{"compound": "SrPtZn", "space_group": "Pnma", "method": "r2SCAN+rVV10", "fraction of incident solar radiation absorbed by a flat surface [%]": 44, "localized surface plasmon resonance quality factor −ε1/ε2 at 633 nm": 0.00, "spectral reflectance at 633 nm [%]": 51, "luminous transmittance in daylight (10 nm film) [%]": 25, "reflectance contrast between polarisations at 633 nm [points]": 7}
{"compound": "Ni3Pt2Si2S9", "space_group": "C2/m", "method": "r2SCAN", "formation enthalpy [eV/atom]": -0.54}
{"compound": "In2GaAlAs2P2", "space_group": "Cm", "system": "2 + 2 superlattice", "method": "GFN1-xTB (tight binding)", "mean atomic volume [Å^3/atom]": 23.9}
{"compound": "zinc-blende GaP", "space_group": "F-43m", "system": "gap: HSE06, wavelength: 589, thickness: 500", "method": "r2SCAN with independent particles and HSE06's gap, at 589 nm", "refractive index n at 589 nm (below the direct band gap)": 3.24, "optical birefringence at λ = 589 nm (provided ħω is below the direct bandgap)": 0.000}
{"compound": "Pa2CuSn6", "space_group": "Fm-3m", "method": "r2SCAN", "bulk modulus B0 [GPa]": 69}
{"compound": "ThMnNiGe2", "space_group": "P42/mmc", "method": "r2SCAN", "maximum local magnetic moment [Bohr magnetons]": 3.44, "saturation magnetisation μ_0M_s [T]": 0.48, "abs(P(EF)) [%]": 27, "energy of the lowest non-ferromagnetic order relative to the ferromagnetic state [meV per magnetic atom]": 64.9}
{"compound": "NaNdTiO4", "space_group": "P4/nmm", "method": "r2SCAN", "remark": "4f moments left out", "net spin moment [μB per atom]": 0.00}
{"compound": "PdCrCl6", "space_group": "C2/m", "method": "r2SCAN+U+rVV10", "formation enthalpy [eV/atom]": -0.99}
{"compound": "AgCd", "space_group": "Pm-3m", "method": "LDA", "bulk modulus B0 [GPa]": 115}
{"compound": "Ba3Au2", "space_group": "P4/mbm", "method": "r2SCAN", "formation enthalpy [eV/atom]": -0.64}
{"compound": "BaAlGe", "space_group": "P63/mmc", "method": "isotropic Eliashberg theory in PBEsol", "isotropic Migdal–Eliashberg critical temperature [K]": 6.3, "measured": "BaAlGe (P-6m2): superconducting temperature 6.3 K (by magnetic susceptibility, on a pressed powder)"}
{"compound": "MgZrNi2Sb2", "space_group": "I-42d", "method": "r2SCAN", "mean atomic volume [Å^3/atom]": 18.7}